r2SCAN with spin–orbit coupling run on IrSbSe [No. 29], conduction electrons (remark: The undoped crystal's own electrons and holes change the coefficient by 10 μV/K or more up to 10¹⁸ per cm³ at 900 K, and the second set's often at heavier doping and lower temperature too. Those values hang on the gap, and on giving electrons and holes the same relaxation time. r2SCAN usually makes a gap too narrow. HSE06 gives these bands a gap of 1.55 eV) finished: thermopower S with 1e+18 carriers/cm³ at 900 K = -575 μV K⁻¹, thermopower S with 1e+19 carriers/cm³ at 900 K = -422 μV K⁻¹, thermopower S with 1e+20 carriers/cm³ at 900 K = -241 μV K⁻¹, thermopower S with 1e+21 carriers/cm³ at 900 K = -134 μV K⁻¹
hybrid DFT (HSE06) run on Al2PSb [No. 160], at 1 GPa finished: calculated electronic band gap = 0.92 eV
hybrid DFT (HSE06) run on PbAgBi [No. 186], constrained to the CdAgBi lattice finished: calculated electronic band gap = 0.00 eV
DFT (r2SCAN) run on Sr3PtO6 [R-3] finished: Fermi-level density of states = 0.61 per eV per atom
r2SCAN with spin-orbit coupling, self-consistent run on CoCr3Te6 [No. 163] finished: magnetic anisotropy energy density K calculated self-consistently with r²SCAN = 2.47 MJ/m³, magnetocrystalline anisotropy energy (MAE) per magnetic atom from self-consistent r²SCAN calculations = 0.938 meV
DFT (r2SCAN) run on Y2ScCu2 [No. 127] finished: average Bader volume of Y = 17.8 Å^3, average Bader volume of Sc = 19.9 Å^3, average Bader volume of Cu = 27.8 Å^3
r2SCAN with spin–orbit coupling run on Ag(XeF2)2(PF6) [No. 140], conduction electrons finished: thermopower S with 1e+18 carriers/cm³ at room temperature = -588 μV K⁻¹, thermopower S with 1e+19 carriers/cm³ at room temperature = -391 μV K⁻¹, thermopower S with 1e+20 carriers/cm³ at room temperature = -206 μV K⁻¹, thermopower S with 1e+21 carriers/cm³ at room temperature = -83 μV K⁻¹
r2SCAN+rVV10 run on SrAuCrTe3 [No. 11] finished: magnitude of the Cr spin magnetic moment with spin-orbit coupling = 3.25 Bohr magnetons
DFT (r2SCAN) run on TaV2W2Si10 [No. 139] finished: average Bader charge of Ta = 0.92 e, average Bader charge of V = 0.89 e, average Bader charge of W = 0.13 e, average Bader charge of Si = -0.30 e
DFT (r2SCAN) run on C11b NbSi2 [I4/mmm] finished: density of states within about 0.2 eV of the Fermi energy = 0.287 states/eV per atom, mean Fermi velocity ⟨v_F⟩ = 7.316 10⁵ m/s, G_VRH = 140.9 GPa, isotropic Young's modulus in the Voigt–Reuss–Hill (VRH) scheme = 334.6 GPa, energy relative to the P6422 phase = 118.1 meV atom⁻¹, ν_VRH = 0.188 [experiment: NbSi2 (P6222): shear modulus 153.2 GPa (single crystal, resonant ultrasound spectroscopy), Young's modulus 362.8 GPa (single crystal, resonant ultrasound spectroscopy); NbSi2 (P6422): Poisson's ratio 0.18 (single crystal, isotropic average of resonant ultrasound elastic constants)]
DFT (r2SCAN) run on YSb3O9 [Cmcm] finished: energy separation between the two highest valence bands = 0.00 eV
DFT (r2SCAN) run on Ca3Ag3Zn2 [Cmcm] finished: lightness in the CIE L*a*b* color space = 89, a* value = -2, b* coordinate in CIELAB colour space = 1, CIELAB chroma C* = 2
hybrid DFT (HSE06) run on Na5AuAs2 [R-3m] finished: calculated electronic band gap = 0.92 eV
r2SCAN+rVV10 run on K2Ac2NpS6 [C2/m] finished: magnetization M = 0.27 μB/atom
DFT (r2SCAN) run on Li6ZnO4 [No. 137] finished: single-axis rms displacement u_rms (Li, 298 K) = 0.100 angstrom, single-axis rms displacement u_rms (Zn, 298 K) = 0.076 angstrom, single-axis rms displacement u_rms (O, 298 K) = 0.077 angstrom
r2SCAN+rVV10 with HSE06 band edges run on Cs2Ac2ZrSe6 [No. 12], Al-on-Zr substitution finished: zero-phonon line for electron capture in charge state 0 = 1.57 eV, structural relaxation energy after a defect of charge 0 captures an electron = 0.83 eV, mean phonon energy E_ph for capture of an electron by the 0 charge state = 16 meV, lower limit of the Huang-Rhys parameter for electron capture at q = 0 = 51.9, classical CC-diagram barrier to nonradiative electron trapping by a defect of charge 0 = 0.17 eV, emission peak energy for radiative electron capture in charge state 0 = 0.75 eV
HSE06 with spin–orbit coupling run on Ag2TeF6 [No. 136], conduction electrons finished: maximum power factor per unit relaxation time (PF/τ) at room temperature = 20 ×10¹⁰ W/(m K² s), maximum power factor per unit relaxation time (PF/τ) at 600 K = 31 ×10¹⁰ W/(m K² s), maximum power factor per unit relaxation time (PF/τ) at 900 K = 33 ×10¹⁰ W/(m K² s)
vdW-DF-C09 run on Li2ZnSiS2Te2 [No. 5] (remark: doubtful) finished: electron band mass = 0.32 m_0
r2SCAN+rVV10 run on LaThC [No. 160] finished: calculated electronic band gap = 0.00 eV
r2SCAN+rVV10 run on GaSi2AsTe6 [No. 146] finished: magnetization M = 0.00 μB/atom
DFT (r2SCAN) run on CaAl2Ge2O8 [No. 147] (remark: without LO-TO splitting) finished: maximum zone-center phonon frequency (no LO-TO splitting) = 1080 cm-1
DFT (r2SCAN) run on Sc2CuIn3 [No. 25] finished: single-crystal elastic constant C44 = 32.8 GPa, single-crystal elastic constant C55 = 44.4 GPa, single-crystal elastic constant C66 = 48.2 GPa
DFT (r2SCAN) run on Y12Co6Sb [No. 204] finished: 4d-projected electron count per Y site in the occupied bands = 2.1, centre of gravity of the occupied Y 4d states with respect to the Fermi energy = -1.55 eV, 3d-projected electron count per Co site in the occupied bands = 7.9, centre of gravity of the occupied Co 3d states with respect to the Fermi energy = -1.80 eV, 5s-projected electron count per Sb site in the occupied bands = 1.6, centre of gravity of the occupied Sb 5s states with respect to the Fermi energy = -9.81 eV
AM05 run on Ti [P6/mmm] finished: mean Fermi velocity ⟨v_F⟩ = 2.238 10⁵ m/s